LaAu₂Ga₂Sn (P-3m1, No. 164)
functional: r²SCAN
mean Bader charge (La): 1.55 e
mean Bader charge (Au): -1.06 e
mean Bader charge (Ga): 0.12 e
mean Bader charge (Sn): 0.32 e

Ca2Mg2As3 (C2/m)
functional: r²SCAN
electron mass (at 17° from the normal to the bc plane): 0.28 m_e
electron mass (along b): 0.58 m_e
electron mass (at 17° from c): 3.8 m_e

zinc-blende CdTe (F-43m)
functional: r2SCAN+rVV10
remark: without LO-TO splitting
highest zone-center phonon: 140 cm-1
experiment: highest zone-centre phonon 141 cm⁻¹ (Raman scattering)

RaPuO₄(OH)·H₂O (P-1, No. 2)
functional: r²SCAN
sizes of spin moments (with spin-orbit coupling, Pu): 0.90 μB

YMg3Ni (P21/m)
functional: r²SCAN
field gradient Vzz (Y): 4.03 ×10²¹ V/m²
field gradient's asymmetry (Y): 0.09
field gradient Vzz (Ni): 5.47 ×10²¹ V/m²
field gradient's asymmetry (Ni): 0.34
quadrupole coupling size (Ni): 21.4 MHz
highest NQR line (Ni): 10.9 MHz

La₆MgAl₅ (Cmmm, No. 65)
functional: r²SCAN
field gradient Vzz (Mg): 0.20 ×10²¹ V/m²
field gradient's asymmetry (Mg): 0.99
quadrupole coupling size (Mg): 0.979 MHz
highest NQR line (Mg): 0.259 MHz

SrCu2S2 (Pnma)
functional: r²SCAN
electronic permittivity: 7.73
ionic permittivity: 7.47
refractive index: 2.78
birefringence: 0.129
reflectance below the gap: 0.222
electronic polarisability: 14.9 Å³ per formula unit

4H-SiC, nearest-neighbor C_Si–N_C pair
functional: HSE
binding energy (positive if they attract) (C_Si(0) + N_C(+1) → C_Si–N_C(+1)): 0.06 eV
binding energy (positive if they attract) (C_Si(0) + N_C(+1) + e⁻ → C_Si–N_C(0)): 1.43 eV
binding energy (positive if they attract) (C_Si(0) + N_C(+1) + 2 e⁻ → C_Si–N_C(-1)): 1.73 eV

ZnCN₂ (I-42d, No. 122), at a temperature of 300 K
functional: r²SCAN
cubic forces at classical thermal displacements percent of harmonic: 16
four phonon percent of heat carrying phonons scattering: 31
tunnelling percent of conductivity: 7

rutile SnO2 (P42/mnm), +1% biaxial strain in the (100) plane
functional: HSE
theoretical smallest direct gap: 2.677 eV
experiment: SnO2 (P42/mnm): band gap 3.6 eV (n-type)

ScNbO₄ (Pnc2, No. 30), Cl_O center, crystallographic site 4c, frac. coords. [0.19, 0.21, 0.29]
functional: r2SCAN with HSE06 band edges
remark: further charges may be stable
emission width at 300 K (hole capture at charge 0): 0.63 eV

BeAl₂SiN₄ (I-42m, No. 121), Mg_Al center, under the most favorable growth conditions for the defect
functional: r2SCAN with HSE06 band edges
remark: further charges may be stable
formation energy with Fermi level at valence band top (charge 0): 2.76 eV
formation energy with Fermi level at valence band top (charge -1): 4.10 eV

wurtz-stannite Ag₂CdSiS₄
functional: r2SCAN+SOC
undoped Seebeck coefficient (900 K): -613 μV/K

RbZn2(BO3)Cl2 (R32), F on O's site
functional: r2SCAN with HSE06 band edges
transition level above valence band (+1/-1): 3.96 eV
transition level below conduction band (+1/-1): 1.65 eV

Fm-3m Au(111) on C2 BaTi2O5(001)
functional: r2SCAN+rVV10 with HSE06 band edges
remark: this method failed a lab check: a barrier's change between two metals on one substrate
electron barrier: 2.14 eV
hole barrier: 1.43 eV

RbTlZnBr₄ (P2₁/m, No. 11)
functional: r2SCAN+rVV10
electron density of states mass: 0.87 m_e
effective density of conduction states at 300 K: 2e+19 per cm³
distance to the next conduction band: 0.55 eV
hole mass: 2.3 m_e
hole density of states mass: 6.3 m_e
effective density of valence states at 300 K: 4e+20 per cm³